DFT results

[r2SCAN+rVV10] monoclinic HfTe3(001)/cubic SrTiO3(100): shortest interatomic distance across the interface = 3.22 angstrom, interfacial dipole energy = -0.464 eV
[r²SCAN] LaRh2Bi (Pnma): minimum Rh–Rh interatomic distance = 2.71 angstrom, first-neighbor distance r(Rh–Bi) = 2.76 angstrom, first-neighbor distance r(La–Rh) = 2.79 angstrom
[HSE06] mercury indium selenide (HgIn4Se3) (Pmn2_1, #31): computed band gap = 0.13 eV
[r2SCAN+rVV10] europium mercury tin sulfide (EuHgSnS4) (Ama2, #40): DOS effective mass md* of the conduction band = 0.58 m0, conduction band effective density of states Nc at 300 K = 1.1e+19 per cm³, energy separation to the next conduction band of the same spin = 0.01 eV, density-of-states mass md* for holes = 45 m0, valence band effective density of states Nv at 300 K = 7.6e+21 per cm³, energy offset ΔE to the next same-spin valence band = 0.00 eV
[r2SCAN with hybrid band edges] a-BeSiO3/GaN (remark: a learned potential made the glass): valence-band edge of GaN above that of BeSiO3 = 1.531 eV
[vdW-DF3-opt2] heptachromium tricarbide (Cr7C3) (Pnma, #62): formation energy = -0.16 eV atom⁻¹; vs experiment: formation enthalpy -149.2 kJ/mol (298 K, adiabatic oxygen combustion calorimetry)
[r2SCAN+rVV10] AuSbTe2 (R-3m, #166): CIE 1976 lightness = 93, color coordinate a* = 0.00, CIELAB b* (+ yellow, − blue) = 0.00, CIELAB chroma = 1
[r2SCAN+rVV10] cubic SiC2N4(110)/tetragonal SnO2(100), fit 3: ideal work of separation (W_sep) = 0.876 J/m², shortest interatomic distance across the interface = 1.66 angstrom, interfacial dipole energy = -0.957 eV
[HSE06] 4H-carborundum (P6_3mc, #186), complex of the C self-interstitial and Ga replacing Si (C_i–Ga_Si) (remark: at or just beyond a band edge in HSE06): (+3/+1) level relative to the valence band maximum = -0.06 eV, (+3/+1) level's depth below the conduction band minimum = 3.20 eV
[r²SCAN] InAsF6 (R-3, #148): mean atomic volume = 15.1 Å^3/atom
[r²SCAN] BaGaAl (P-6m2): magnetization M = 0.02 Bohr magnetons per atom
[r2SCAN+rVV10] SnSb2Te4 (Cmcm, #63): Sn 5s contribution to N(EF) in states per eV per Sn atom = 0.00, Sn 5p contribution to N(EF) in states per eV per Sn atom = 0.002, Sb 5s contribution to N(EF) in states per eV per Sb atom = 0.002, Sb 5p contribution to N(EF) in states per eV per Sb atom = 0.001, Te 5s contribution to N(EF) in states per eV per Te atom = 0.00, Te 5p contribution to N(EF) in states per eV per Te atom = 0.006